First-principles data

Q: What does r²SCAN + spin-orbit coupling give for Mn3Co2RuAs3 (Amm2)?
A: The spin magnetisation is 1.19 T.

Task: estimate the r2SCAN meta-GGA result for tetragonal TbOCl (P4/nmm).
Answer: electron mass (in the ab plane) 0.46 m_e and electron mass (along c) 0.69 m_e

Q: What does r2SCAN meta-GGA give for MgHfO3 (R3c) (remark: signs depend on the cell's orientation)?
A: The second-harmonic coefficient (d33) is -5.59 pm/V, the second-harmonic coefficient (d22) is 1.56 pm/V and the second-harmonic coefficient (d31) is 0.66 pm/V.

Q: What does r²SCAN+rVV10 give for Fm-3m NaCl(100) on P63/mmc MnTe(10-12)?
A: The work of separation is 0.237 J/m², the shortest distance across is 2.62 Å and the interface dipole is -1.47 eV.

Q: What does r2SCAN meta-GGA give for the (001) beta-Zn(OH)Cl surface?
A: The surface ionization energy is 6.90 eV.

Q: What does r2SCAN meta-GGA give for monoclinic calcium aluminum hydride (CaAlH5) (P21/c)?
A: The energy above hull is 0.0 meV/atom, the cohesive energy is 2.85 eV/atom and the density is 1.73 g/cm³.

Q: What does r²SCAN+rVV10 and HSE06 give for monoclinic C2H10F10N2Np2 (C2/c)?
A: The highest polar longitudinal frequency is 3312 cm-1.

Task: estimate the r2SCAN meta-GGA result for monoclinic rubidium potassium thallium oxide (RbKTl2O2) (Cm).
Answer: mean Bader charge (Rb) 0.79 e, mean Bader charge (K) 0.81 e, mean Bader charge (Tl) 0.46 e and mean Bader charge (O) -1.25 e

Q: What does PET-OMat-S (machine-learned potential) give for Zn2Ge2P2SbAs (P1)?
A: The transverse speed of sound in a polycrystal is 2.821 km/s and the elastic Debye temperature is 326.1 K.

Q: What does r²SCAN shifted to the HSE06 gap give for tetragonal copper mercury sulfide (Cu2HgS) (I-42d)?
A: The refractive index at 589 nm (across c) is 3.97 and the refractive index at 589 nm (along c) is 4.24.

Q: What does r2SCAN meta-GGA give for spinel NiCo2S4?
A: The density is 5.04 g/cm³, the energy above competing phases is -1 meV/atom, the cohesive energy is 4.22 eV/atom and the states at Fermi level is 0.43 per eV per atom.

Q: What does r2SCAN meta-GGA give for FeRhPt14 (Amm2)?
A: The magnetisation is 0.45 T and the spin polarisation at Fermi level is -4 %.

Task: estimate the r2SCAN meta-GGA result for tetragonal Y2O2Te (I4/mmm) (remark: no self-trapped carrier was found).
Answer: electron self-trapping energy 0.00 eV

Q: What does r²SCAN+U give for trigonal magnesium zinc cobalt fluoride (MgZnCoF6) (P-31c)?
A: The rms displacement at 298 K (F, c) is 0.098 Å and the rms displacement at 298 K (F, perpendicular to c) is 0.093 Å.

Q: What does r2SCAN meta-GGA give for rhombohedral Ir-Cu-Al compound Ir2CuAl4 (R-3m) (remark: metallic, and in good metals electrons carry most of the heat)?
A: The bulk over shear modulus is 2.22, the longitudinal sound speed is 5.56 km/s, the transverse sound speed is 2.95 km/s, the mean sound speed is 3.29 km/s, the Debye temperature is 401 K and the minimum lattice thermal conductivity is 1.1 W/(m K).

Q: What does HSE06 hybrid DFT give for trigonal rhenium tungsten telluride (ReWTe4) (P-3m1)?
A: The density of states within about 0.4 eV of the Fermi level is 0.172 states/eV per atom, the spin polarisation near the Fermi level is 86.55 % and the largest spin moment on one atom is 1.147 μB.

Q: What does r2SCAN meta-GGA give for orthorhombic Ca-Pt-Al compound Ca2Pt3Al9 (Cmcm)?
A: The net magnetic moment is 0.00 μB/atom.

Q: What does HSE06 hybrid DFT give for monoclinic tantalum nickel sulfide (Ta2NiS6) (C2/m)?
A: The theoretical band gap is 0.24 eV.

Q: What does GW (G₀W₀@r²SCAN) give for trigonal cesium niobium fluoride (Cs2NbF6) (P-3m1)?
A: The theoretical band gap is 4.27 eV.

Q: What does r2SCAN meta-GGA give for Na3VO4 (Pmn21)?
A: The bulk modulus is 50 GPa.

Q: What does PET-OMat-S (machine-learned potential) give for rhombohedral scandium gallium aluminum nitride (ScGa2Al2N5) (R3m) (biaxially strained by +1% in the (0001) plane)?
A: The lowest optical phonon at the zone centre (negative if imaginary) is 76.08 cm⁻¹.

Task: estimate the r²SCAN+rVV10 result for hexagonal indium sulfide (In2S3) (P61).
Answer: bulk modulus 28 GPa
Measurements on In2S3 (I41/amd) find a bulk modulus of 57 GPa (powder, 300 K, synchrotron X-ray diffraction in a diamond anvil cell).

Task: estimate the r2SCAN meta-GGA result for tetragonal Ra2CuSi2O7 (P-421m).
Answer: electron density of states mass 24 m_e, effective density of conduction states at 300 K 2.9e+21 per cm³, distance to the next conduction band of its spin 2.15 eV, hole mass 3.9 m_e, hole density of states mass 8.3 m_e and effective density of valence states at 300 K 6e+20 per cm³

Q: What does r2SCAN meta-GGA give for YRuGa5 (P4/mmm)?
A: The electrons per atom (filled shells, Ga 4p) is 1.9 and the band centre from the Fermi level (filled shells, Ga 4p) is -3.44 eV.

Task: estimate the r2SCAN meta-GGA result for tetragonal La2Sc2Ge2C (I4/mmm).
Answer: elastic constant (C11) 181 GPa, elastic constant (C12) 43.0 GPa, elastic constant (C13) 27.1 GPa, elastic constant (C33) 126 GPa, elastic constant (C44) 35.4 GPa and elastic constant (C66) 78.6 GPa

Q: What does DFT (PBEsol) give for orthorhombic indium scandium nitride (InScN2) (Pmc21) (same cell size and shape as InGaN2)?
A: The mean electron effective mass is 0.39 m_e.

Q: What does r2SCAN meta-GGA give for CaGa2Al2 (I4/mmm)?
A: The rms displacement along one axis at 298 K (Ca) is 0.106 Å, the rms displacement along one axis at 298 K (Ga) is 0.094 Å and the rms displacement along one axis at 298 K (Al) is 0.096 Å.

Task: estimate the r2SCAN meta-GGA result for Fe2TiSi (Fm-3m) (at 600 K).
Answer: frequency below which heat is carried in 100 nm grains (50%) 224 cm-1 and frequency below which heat is carried in 100 nm grains (90%) 316 cm-1

Task: estimate the r²SCAN with HSE06 band edges result for H in an interstitial position (H_i) in stannite-type Cu2MgSnS4 (growth conditions giving the lowest defect formation energy).
Answer: formation energy with Fermi level in mid gap 1.51 eV

Task: estimate the r²SCAN+rVV10 result for InCr2V2Te8 (Imm2).
Answer: quadrupole coupling size (Cr) 4.33 MHz, highest NQR line (Cr) 2.22 MHz, field gradient Vzz (V) 1.50 ×10²¹ V/m², field gradient's asymmetry (V) 0.21, quadrupole coupling size (V) 1.88 MHz and highest NQR line (V) 0.402 MHz

Task: estimate the r²SCAN+rVV10 result for monoclinic calcium zinc antimonide (Ca3Zn2Sb4) (C2/m).
Answer: field gradient Vzz (Zn) 0.92 ×10²¹ V/m², field gradient's asymmetry (Zn) 0.93, quadrupole coupling size (Zn) 2.71 MHz and highest NQR line (Zn) 0.725 MHz

Q: What does r2SCAN meta-GGA give for orthorhombic lanthanum nickel silicide (LaNi10Si2) (Immm)?
A: The states at the Fermi level per eV per atom of its element (La 5d) is 0.17, the states at the Fermi level per eV per atom of its element (La 4f) is 0.043, the states at the Fermi level per eV per atom of its element (Ni 3d) is 0.81 and the states at the Fermi level per eV per atom of its element (Si 3p) is 0.26.